Calculated properties

| Compound | Symmetry | System | Functional | Remark | Result | measured |
|---|---|---|---|---|---|---|
| strontium hydroxychloride (11-20) | P63mc | - | r2SCAN+rVV10 | - | surface formation energy 0.61 J m-2 | - |
| AlPb2NbO6 | Amm2 | - | MACE-MPA-0 (machine-learned potential) | doubtful: the cell is unstable against strain in DFT | Hill shear modulus 44.47 GPa; Young's modulus (Voigt–Reuss–Hill average) 117.6 GPa; ν_H 0.322; longitudinal sound speed in the polycrystalline material 4.590 km/s; polycrystalline shear wave velocity 2.350 km/s; θ_D from the mean sound velocity 333.4 K | - |
| Cd2SnSiAs4 | I-4 | oxygen at the arsenic position, at the chemical potential limit most favorable to the defect | r2SCAN+rVV10 with HSE06 band edges | further charges may be stable | formation energy at the VBM for charge state +1 1.99 eV; formation energy at the VBM for charge state 0 2.55 eV; formation energy at the VBM for charge state -1 2.91 eV; formation energy at the VBM for charge state -2 4.66 eV | - |
| Mn2Co4SiGe | P4/mmm | - | SevenNet-0 (machine-learned potential) | - | bulk modulus B_0 192 GPa | - |
| AgCoTeO6 | Cc | - | r2SCAN+U | - | silver electric field gradient (V_zz) -12.3 ×10²¹ V/m²; silver electric field gradient (EFG) asymmetry parameter 0.18; cobalt electric field gradient (V_zz) -14.9 ×10²¹ V/m²; cobalt electric field gradient (EFG) asymmetry parameter 0.06; magnitude of the Co quadrupole coupling constant 151 MHz; highest nuclear quadrupole resonance frequency of cobalt 32.4 MHz | - |
| Sc2RhSn6 | Cmmm | - | DFT (r2SCAN) | - | reflectance at a wavelength of 450 nm 56 %; reflectance at a wavelength of 550 nm 55 %; reflectance at a wavelength of 633 nm 58 %; reflectance at a wavelength of 650 nm 58 % | - |
| GaAlN2 | Pna21 | - | DFT (r2SCAN) | - | density 4.76 g/cc; energy relative to the most stable decomposition products 2 meV atom⁻¹; cohesive energy 5.14 eV atom⁻¹ | - |
| Cs3AmF7 | Cm | - | DFT (r2SCAN) | - | Am–F nearest-neighbor distance 2.15 angstrom; Cs–F nearest-neighbor distance 2.86 angstrom | - |
| La5Bi4As | Immm | - | DFT (r2SCAN) | - | formation energy from the elements -1.41 eV atom⁻¹ | - |
| Pr2W2O9 | P21/c | - | DFT (r2SCAN) | - | electron effective mass 4.00 m_e | - |
| chalcopyrite zinc germanium phosphide | - | germanium on the zinc site, at the chemical potential limit most favorable to the defect | r2SCAN with HSE06 band edges | - | formation energy at the VBM for charge state +2 -0.73 eV; formation energy at the VBM for charge state +1 0.35 eV; formation energy at the VBM for charge state 0 1.73 eV; formation energy at the VBM for charge state -1 3.86 eV; formation energy at the VBM for charge state -2 5.80 eV; formation energy at the VBM for charge state -3 8.27 eV | - |
| Sc3CuO6 | P-1 | biaxial ε_∥ = -1.5%, (010) plane | r2SCAN+D3(BJ)-ATM | doubtful | average ε_∞ 6.116; isotropically averaged refractive index n(λ → ∞) 2.473 | - |
| SiSeS | P21/c | vanadium at the silicon position | the study of a defect (r2SCAN+rVV10, against HSE06's band edges) | - | E_form (mid-gap Fermi level, growth conditions favoring the defect) 1.04 eV | - |
| Sr2AuSi | P21/m | - | DFT (r2SCAN) | - | stiffness coefficient c46 0.3 GPa | - |
| BaAgZnAl2 | Imm2 | - | PET-MAD-S 1.6 (machine-learned potential) | - | wavenumber of the lowest-lying optical phonon at the Brillouin zone centre (negative if imaginary) 67.45 cm^-1 | - |
| rubidium dibromoiodide | R-3m | - | WC | - | theoretical band-gap energy 1.53 eV | - |
| Hf4MgN2Se | P-6m2 | - | DFT (PBEsol) | - | formation energy from the elements -1.25 eV atom⁻¹ | - |
| Sr4AgSn8 | Pmm2 | - | DFT (r2SCAN) | - | average Sr Bader charge 1.38 e; average Ag Bader charge -0.64 e; average Sn Bader charge -0.61 e | - |
| RbUOCl4 | C2/m | - | hybrid DFT (HSE06) | - | theoretical E_g (direct) 3.82 eV | - |
| amorphous As49Te30Se21 | - | - | r2SCAN with HSE06's shift | a learned potential made the glass; this method failed a lab check: Tauc gap, between like materials | theoretical Tauc bandgap E_g 0.965 eV | - |
| zirconium germanate | I41/a | - | B3LYP | - | theoretical band-gap energy 5.94 eV | - |
| non-crystalline SiB:H (53 at.% Si, 34 at.% B and 13 at.% H, 2.191 g/cc) | - | - | r2SCAN+rVV10 | a learned potential made the glass; this method failed its lab check; its conductivities tend to be low | AF thermal conductivity at 100 K 0.365 W m-1 K-1; AF thermal conductivity at 150 K 0.488 W m-1 K-1; AF thermal conductivity at 200 K 0.560 W m-1 K-1; AF thermal conductivity at 250 K 0.603 W m-1 K-1; AF thermal conductivity at 400 K 0.662 W m-1 K-1; AF thermal conductivity at 500 K 0.679 W m-1 K-1 | - |
| Li4CrTi3S8 | Cm | - | DFT (r2SCAN) | - | formation energy relative to the convex hull 18 meV atom⁻¹; cohesive energy 4.50 eV atom⁻¹; density 3.08 g/cc | - |
| GaCrVO4Br | C2/m | - | r2SCAN+U | - | net spin moment 0.00 μ_B/atom | - |
| junction between Al0.75Ga0.25As0.5625Sb0.4375 and InAs0.1875P0.8125 on InP(001) | - | - | HSE06 + SOC | - | conduction band offset (InAs0.1875P0.8125 relative to Al0.75Ga0.25As0.5625Sb0.4375) -0.729 eV; valence band offset (Al0.75Ga0.25As0.5625Sb0.4375 relative to InAs0.1875P0.8125) 0.352 eV; theoretical band gap of Al0.75Ga0.25As0.5625Sb0.4375 1.544 eV; theoretical band gap of InAs0.1875P0.8125 1.166 eV | - |
| Gd6WO12 | R-3 | - | DFT (r2SCAN) | - | effective mass of holes in the a–b plane 4.5 m_e; hole effective mass along the c axis 11 m_e | - |
| copper gallium diselenide (110)/zinc tin phosphide (110) heterostructure | - | - | r2SCAN+rVV10 with HSE06 band edges | - | valence band offset (CuGaSe2 relative to ZnSnP2) 0.0405 eV; conduction band offset (CuGaSe2 relative to ZnSnP2) -0.313 eV | - |
| BaMo(PO4)2 | P-3 | - | hybrid DFT (HSE06) | - | highest Mo on-site moment magnitude within atom-centered spheres 1.15 μ_B | BaMo(PO4)2 (C2/m): ordered moment 1.42 μB (for Mo, with a calculated covalent form factor, at 1.5 K, by neutron diffraction, on a powder) |
| Ba3Ta4O12 | Im-3m | - | DFT (r2SCAN) | - | ε_2 at 0.5 eV excluding the intraband (Drude) term 6.8; ε_2 at 0.75 eV excluding the intraband (Drude) term 2.1; ε_2 at 1 eV excluding the intraband (Drude) term 0.61; ε_2 at 1.25 eV excluding the intraband (Drude) term 0.24; ε_2 at 1.5 eV excluding the intraband (Drude) term 0.12; ε_2 at 2 eV excluding the intraband (Drude) term 0.04 | - |
| CaMgTaN3 | P21/m | - | DFT (r2SCAN) | - | r²SCAN bandgap excluding SOC 1.30 eV | - |
| C6H12ClNO2 | P21 | - | r2SCAN+rVV10 shifted to the HSE06 gap | - | direct-transition absorption onset at α = 1 × 10⁴ cm⁻¹ 6.72 eV; theoretical absorption onset relative to the band gap 0.12 eV; direct-transition absorption onset at α = 10 × 10⁴ cm⁻¹ 7.97 eV; α at 589 nm (direct transitions only) 0.00 per μm; theoretical maximum power conversion efficiency of a 0.5 μm thick solar cell from direct absorption 0.0 % | - |
| Ba20Ga5Rh7O44 | Pm | - | DFT (r2SCAN) | - | average Bader volume of Ba 23.7 Å^3; average Bader volume of Ga 8.2 Å^3; average Bader volume of Rh 10.2 Å^3; average Bader volume of O 14.4 Å^3 | - |